Simulation summary

crystal  space group  case  method  remark  result
tetragonal HfZrSi$_{2}$O$_{8}$  I$\bar{4}$m2, No. 119  -  GW (G0W0 from r2SCAN)  -  calculated energy band gap 7.46 eV
rhombohedral K$_{3}$RaSrBi$_{3}$S$_{8}$  R$\bar{3}$m, No. 166  -  r2SCAN+rVV10  -  compression modulus 46 GPa
orthorhombic BaCuScTe$_{3}$  Cmcm, No. 63  -  DFT-r2SCAN  -  theoretical density 5.88 g cm⁻³; energy relative to the most stable decomposition products -23 meV per atom; cohesive energy (E$_{coh}$) 4.15 eV/atom
tetragonal zirconium silicon telluride  P4/nmm, No. 129  -  PBEsol with spin–orbit coupling  -  resistivity temperature coefficient α at 300 K 0.39 % per K; electrical resistivity at 77 K 3.6 uOhm cm; resistivity of a 8 nm nanowire along the most favorable of the three axes at 300 K 100 uOhm cm; current-weighted carrier mean free path ℓ (300 K) 28 nm; transport relaxation time τ$_{tr}$ (Drude model, 300 K) 51 fs; Wiedemann–Franz electronic thermal conductivity at 300 K 24 W m⁻¹ K⁻¹
tetragonal Mg$_{2}$WRh$_{5}$B$_{2}$  P4/mbm, No. 127  -  DFT-r2SCAN  -  density of states at the Fermi level with spin-orbit coupling 0.33 per eV per atom; cohesive energy with SOC 5.44 eV/atom
monoclinic Sr$_{2}$ZnSbP  P2$_{1}$/m, No. 11  -  r2SCAN with spin–orbit coupling  The undoped crystal's own electrons and holes change the coefficient by 10 μV/K or more up to 10¹⁸ per cm³ at 900 K, and the second set's often at heavier doping and lower temperature too. Those values hang on the gap, and on giving electrons and holes the same relaxation time. r2SCAN usually makes a gap too narrow. HSE06 gives these bands a gap of 0.97 eV  Seebeck coefficient S (undoped, DOS scattering, 600 K) 561 uV/K; Seebeck coefficient S (undoped, DOS scattering, 900 K) 378 uV/K
BaPdIn5  P4/mmm  -  DFT-r2SCAN  -  real part ε$_{1}$ of the complex permittivity for 633 nm light -17; imaginary relative permittivity (2nk) at 633 nm 18
layered perovskite BaLa$_{2}$In$_{2}$O$_{7}$  -  N incorporated on the O sublattice, Wyckoff site 8h, x = 0, y = 0.5, z = 0.11, growth conditions giving the lowest defect formation energy  r2SCAN with HSE06 band edges  further charges may be stable  defect formation energy with E$_{F}$ halfway between the VBM and CBM 2.52 eV
MnAlSi  I4mm  As on Si's site, in the growth that favours it most  r2SCAN with HSE06 band edges  further charges may be stable  defect formation energy with E$_{F}$ halfway between the VBM and CBM 1.64 eV
hexagonal LuCo$_{6}$Ge$_{6}$  P6/mmm, No. 191  -  DFT-r2SCAN  -  Ge 4s orbital occupancy per atom 1.4; normalized first moment of the occupied Ge 4s projected density of states about E$_{F}$ -9.39 eV; Ge 4p orbital occupancy per atom 2.9; normalized first moment of the occupied Ge 4p projected density of states about E$_{F}$ -4.27 eV
orthorhombic magnesium orthostannate  Pbam, No. 55  -  DD-r2SCANH  -  calculated energy band gap 6.29 eV
orthorhombic MgZn$_{4}$Se$_{5}$  Pmn2$_{1}$, No. 31  ion: Mn2+  a hybrid's calculation of manganese's light (HSE06 ΔSCF on r2SCAN+U's structure, scaled to measurement)  -  emission energy E$_{em}$ of Mn²⁺ 1.76 eV
trigonal Hg$_{2}$Mn$_{2}$SeTe$_{3}$  P3m1, No. 156  -  DFT-r2SCAN  -  atomic volume 32.4 Å³/atom
trigonal Ni$_{2}$Sn$_{3}$  P$\bar{3}$m1, No. 164  -  PET-OMat-S (machine-learned potential)  -  atomic volume 19.5 Å³/atom
glassy ZnO-In$_{2}$O$_{3}$-SiO$_{2}$ (molar ratio 77.2:17:5.8)  -  -  r2SCAN with HSE06's shift  a learned potential made the glass  n(633 nm) 2.088
Ti4AuC2Bi  P-6m2  -  DFT-r2SCAN  -  R at λ = 450 nm 46 %; R at λ = 550 nm 51 %; R at λ = 633 nm 56 %; R at λ = 650 nm 57 %